First-principles data

With vdW-DF-C09, we obtain for NaO3 [P21] a volume of 13.1 Å³/atom. When NaO3 (Imm2) is measured, the volume is 13.33 Å³/atom (diffraction). With r2SCAN+rVV10 shifted to the HSE06 gap, we obtain for cesium mercury aluminum selenide (CsHg₂AlSe₄) [I222] a refractive index at 589 nm (along a) of 2.74, a refractive index at 589 nm (along b) of 2.51 and a refractive index at 589 nm (along c) of 2.25. With PET-MAD-S 1.6 (machine-learned potential), we obtain for Ta₃Nb intermetallic [Cmcm] (remark: without LO-TO splitting) a highest zone-center phonon frequency of 177 cm-1. Calculations on lithium plutonium oxide (Li₈PuO₆) [R3̄] with r2SCAN+U yield a site moments (Pu) of 3.57 μB. With r2SCAN+rVV10, we obtain for Sn₂P₂Se₆ [P2₁/c] a rms displacement along one axis at 0 K (Sn) of 0.052 Å, a rms displacement along one axis at 0 K (P) of 0.048 Å and a rms displacement along one axis at 0 K (Se) of 0.048 Å. Calculations on Cs₃Ta₂OCl₁₀ [I4/mmm] with r2SCAN+rVV10 yield a mean Bader charge (Cs) of 0.89 e, a mean Bader charge (Ta) of 2.56 e, a mean Bader charge (O) of -1.11 e and a mean Bader charge (Cl) of -0.67 e. Calculations on Zr₂P₂O [C2/m] ((100)-plane biaxial strain: -2%) with DFT-PBEsol yield a volume of 17.6 Å³/atom. With DFT-r2SCAN, we obtain for the (101̄0) surface of gallium aluminum nitride (Ga₃AlN₄) [P6₃mc] a surface ionization energy of 5.90 eV. Calculations on O vacancy in ZnInAlO4 [Cmcm] (site 8g at 0.24 0.51 0.25) with r2SCAN with HSE06 band edges (remark: further charges may be stable) yield a zero phonon line (hole capture at charge 0) of 2.24 eV, a relaxation energy (hole capture at charge 0) of 1.22 eV, a mean phonon energy (hole capture at charge 0) of 41 meV, a lower bound on the Huang Rhys factor (hole capture at charge 0) of 29.8, a classical barrier to nonradiative capture (hole capture at charge 0) of 0.22 eV and an emission peak if radiative (hole capture at charge 0) of 1.03 eV. Calculations on holes in LiMnO₄·3H₂O [P6₃mc] with r2SCAN + spin-orbit coupling (remark: The holes are so heavy that they may hop rather than move in bands, which the calculation assumes) yield a Seebeck coefficient at 600 K (doping 1e+18 per cm³) of 885 μV/K, a Seebeck coefficient at 600 K (doping 1e+19 per cm³) of 687 μV/K, a Seebeck coefficient at 600 K (doping 1e+20 per cm³) of 488 μV/K and a Seebeck coefficient at 600 K (doping 1e+21 per cm³) of 287 μV/K. Calculations on Y2CuTiS5 [Cmc21] with r2SCAN shifted to the HSE06 gap yield a calculated onset above band gap of 0.14 eV, an onset of direct absorption at 10 per μm of 2.19 eV, a direct absorption at 589 nm of 5.9 per μm and an efficiency of an ideal solar cell 0.5 μm thick by direct absorption of 24.6 %. Calculations on ML PtTe₂ on a Tl (0001) electrode with r2SCAN+rVV10 with HSE06 band edges (remark: this method failed a lab check: a barrier's change between two contacts, against spectra) yield an electron barrier of 0.545 eV and a hole barrier of 0.107 eV.